DFT results

Compound	Space group	Case	measured	Method	Remark	Result
Fm-3m Cu(110) on Ia-3 Sc2O3(110)	-	-	-	r²SCAN+rVV10	this method failed a lab check: work of separation	W_sep 1.58 J/m^2
Sn6SiO8	P6_3mc	-	-	r2SCAN meta-GGA	signs depend on the cell's orientation	nonlinear optical coefficient d33 -7.60 pm/V; nonlinear optical coefficient d31 2.95 pm/V
hexagonal WSi2	P6_222	-	-	r2SCAN meta-GGA	-	highest electromechanical coupling k² in the thickness-shear mode 0.2 %; maximum e31,f of a clamped film 0.77 C m⁻²; highest figure of merit for piezoelectric energy harvesting 1.3 GPa
EuOF	P4/nmm	-	-	r2SCAN meta-GGA	-	Js 1.64 T
Ni(NO3)2	P2_1/c	-	-	r²SCAN+U+rVV10	-	magnetic moment per atom 0.00 μB per atom
mullite-type Bi2Al4O9(001) with a fcc Th(100) overlayer	-	-	-	r²SCAN+rVV10	-	shortest film–substrate distance 2.21 Å; dipole-induced potential shift at the interface 0.58 eV
Mn(SeO3)2	P21/c	-	-	HSE06 hybrid DFT	-	electronic dielectric constant 4.31; RI 2.08; birefringence magnitude 0.221; optical reflectivity at photon energies below Eg 0.123; αel 15.8 Å³ per formula unit
CsAs3O8	C2/c	-	volume 14.53 Å³/atom (293 K, diffraction)	HSE06 hybrid DFT	-	average volume per atom 14.8 Å³ per atom
Mg3RhAg2	P4/mmm	(101) surface plane, 9.1 Å film	-	rVV10	doubtful: it includes the strain energy of another functional's geometry	E_surf 1.32 J/m^2
CuAuSe4	P2_1/m	(10-1) surface plane, Se termination above 2 Se	-	r2SCAN meta-GGA	-	direction-averaged surface stress (tensile positive) -0.1 N/m
Sr4Sb2Se	I-42d	-	-	r2SCAN meta-GGA	-	r2SCAN high-frequency relative permittivity 7.53
NaPu(SO4)2	I-4	-	-	r2SCAN meta-GGA	-	me* in the ab plane 48 m0; effective electron mass in the c direction 27 m0
Nb3CN2	P-62m	-	-	GGA-PBEsol	-	elastic stiffness c33 812.1 GPa; elastic stiffness c44 181.3 GPa; direction-averaged Drude plasma frequency 3.444 eV; ħω_p,ab 3.407 eV; Drude plasma energy ħω_p along the c axis 3.517 eV; bulk resistivity × MFP, directional mean 15.14 10⁻¹⁶ Ω m²
NbSbF10	P-1	-	-	r²SCAN+rVV10	-	B0 15 GPa
Na3Ag3ZnF8	R-3m	-	-	r²SCAN shifted to the HSE06 gap	-	long-wavelength limit of the optical refractive index n∞ 1.54; electronic dielectric constant 2.37; refractive index at 589 nm 1.56; double refraction at long wavelengths 0.000; birefringence (λ = 589 nm) 0.001; Vd 48
chalcopyrite CuGaTe2	-	p-type transport	-	r²SCAN with spin–orbit coupling	The undoped crystal's own electrons and holes change the coefficient by 10 μV/K or more up to 10¹⁹ per cm³ at 900 K, and the second set's often at heavier doping and lower temperature too. Those values hang on the gap, and on giving electrons and holes the same relaxation time. r2SCAN usually makes a gap too narrow. HSE06 gives these bands a gap of 1.18 eV	peak τ-scaled power factor σS²/τ at room temperature 5.0 ×10¹⁰ W/(m K² s); peak τ-scaled power factor σS²/τ at 600 K 18 ×10¹⁰ W/(m K² s); peak τ-scaled power factor σS²/τ at 900 K 38 ×10¹⁰ W/(m K² s)
ordered Cd0.5Zn0.5SnAs2	I-4	(121) surface plane	-	r²SCAN+rVV10	-	E_surf 0.77 J/m^2
Fd-3m Ge(111) on P-3m1 Pr2O3(0001)	-	-	-	r²SCAN+rVV10	-	W_sep 0.636 J/m^2; shortest film–substrate distance 3.26 Å; dipole-induced potential shift at the interface 0.232 eV
Yb2O2(SO4)	C2/c	-	-	r2SCAN meta-GGA	-	formation energy relative to the convex hull 0.0 meV per atom; cohesive energy 5.34 eV/atom; ρ 7.72 g/cc; formation energy with SOC -2.695 eV/atom
Ta3Sb	Pm-3n	-	-	r2SCAN meta-GGA	-	unscreened plasma energy of the conduction electrons 2.61 eV; lowest plasmon energy 21.26 eV; solar absorptance αs (opaque) 43 %; visible light transmittance of a 10 nm film 18 %; average interband ε₂ between 800 and 2500 nm 42
MnFeCo5	P2/m	-	-	HSE06 hybrid DFT	doubtful: it includes the strain energy of another functional's geometry	formation energy 0.14 eV/atom
NdRhIn5	P4/mmm	-	-	r2SCAN meta-GGA	-	mean Bader basin volume V_Bader of Nd 21.1 Å^3; mean Bader basin volume V_Bader of Rh 21.6 Å^3; mean Bader basin volume V_Bader of In 24.3 Å^3
BaMgSn	P4/nmm	-	-	r2SCAN meta-GGA	-	absorptive part of the interband relative permittivity at 3 eV 18; absorptive part of the interband relative permittivity at 5 eV 4.5
Ga2S3	I4_1md	electrons as charge carriers	-	r²SCAN with spin–orbit coupling	-	Seebeck coefficient at 900 K and a carrier concentration of 1e+18 cm⁻³ -699 μV K⁻¹; Seebeck coefficient at 900 K and a carrier concentration of 1e+19 cm⁻³ -501 μV K⁻¹; Seebeck coefficient at 900 K and a carrier concentration of 1e+20 cm⁻³ -306 μV K⁻¹; Seebeck coefficient at 900 K and a carrier concentration of 1e+21 cm⁻³ -131 μV K⁻¹